When electrons as charge carriers in ZrP2S6 (space group P42/m) is calculated with HSE06 + spin-orbit coupling, the S at carrier concentration 1e+18 cm⁻³ and T = 300 K is -469 μV K⁻¹, the S at carrier concentration 1e+19 cm⁻³ and T = 300 K is -274 μV K⁻¹, the S at carrier concentration 1e+20 cm⁻³ and T = 300 K is -107 μV K⁻¹ and the S at carrier concentration 1e+21 cm⁻³ and T = 300 K is -44 μV K⁻¹. We ran r²SCAN on Zn2Y2Ge3 (space group Cmcm) and found that its nearest-neighbour bond length d(Zn–Ge) is 2.54 Å, its nearest-neighbour bond length d(Y–Zn) is 2.97 Å and its nearest-neighbour bond length d(Y–Ge) is 2.99 Å. When CaMo2O11Se2 (space group P-1) is calculated with r²SCAN+rVV10, the mean Bader atomic volume of calcium is 11.9 Å3, the mean Bader atomic volume of molybdenum is 9.2 Å3, the mean Bader atomic volume of selenium is 14.9 Å3 and the mean Bader atomic volume of oxygen is 14.5 Å3. As measured, ZnCaSi2O6 (C2/c) has a refractive index of 1.72 (powder, at 589 nm, middle principal value, optical microscopy). When petedunnite (ZnCaSi2O6) is calculated with r²SCAN, the electronic contribution to the dielectric constant is 3.06, the ionic part of the relative permittivity is 6.19, the index of refraction (n) is 1.75, the double refraction is 0.039, the sub-gap reflectivity R is 0.074 and the clamped-ion polarisability is 10.8 Å³ per formula unit. When Sb on Ge's site in Cu2CdGeSe2S2 (space group Fmm2) is calculated with r²SCAN with HSE06 band edges, the emission FWHM at 300 K for hole capture in charge state 0 is 0.27 eV. We ran r²SCAN+U+rVV10 on Rb2CrCl4 (rubidium tetrachlorochromate(II)) (space group I4/mmm) and found that its mean Bader atomic volume of rubidium is 27.9 Å3, its mean Bader atomic volume of chromium is 10.9 Å3 and its mean Bader atomic volume of chlorine is 31.4 Å3. When the H_i defect in HfMg2O4 (space group C2/m) is calculated with HSE, the trap level E_t − E_v (+1/-1) is 3.93 eV and the trap depth E_c − E_t (+1/-1) is 1.56 eV. When a two-dimensional crystal of Sb6S4Te5 (space group C2/m) (2L) is calculated with rVV10, the cleaving energy is 0.43 J m-2. We ran r²SCAN and r²SCAN+rVV10 on K2C4O2S2·2H2O (space group P21/c) and found that its electronic contribution to the dielectric constant is 3.46, its ionic part of the relative permittivity is 2.39, its index of refraction (n) is 1.86, its double refraction is 0.576, its sub-gap reflectivity R is 0.091 and its clamped-ion polarisability is 24.1 Å³ per formula unit. When free holes in Sc2SrBa2O6 (space group I4/mmm) is calculated with HSE06 + spin-orbit coupling, the S at carrier concentration 1e+18 cm⁻³ and T = 300 K is 559 μV K⁻¹, the S at carrier concentration 1e+19 cm⁻³ and T = 300 K is 360 μV K⁻¹, the S at carrier concentration 1e+20 cm⁻³ and T = 300 K is 164 μV K⁻¹ and the S at carrier concentration 1e+21 cm⁻³ and T = 300 K is 49 μV K⁻¹. We ran r²SCAN on V_Si–P_Si in β-silicon nitride (remark: the host may rearrange around P_Si–v_Si(0); the host may rearrange around P_Si–v_Si(-1); P_Si–v_Si can rearrange into a lower defect) and found that its trap level E_t − E_v (0/-1) is 0.70 eV. We ran r²SCAN+rVV10 on Fr6Te2Se (space group Immm) and found that its nearest-neighbour bond length d(Fr–Se) is 3.70 Å and its nearest-neighbour bond length d(Fr–Te) is 3.87 Å.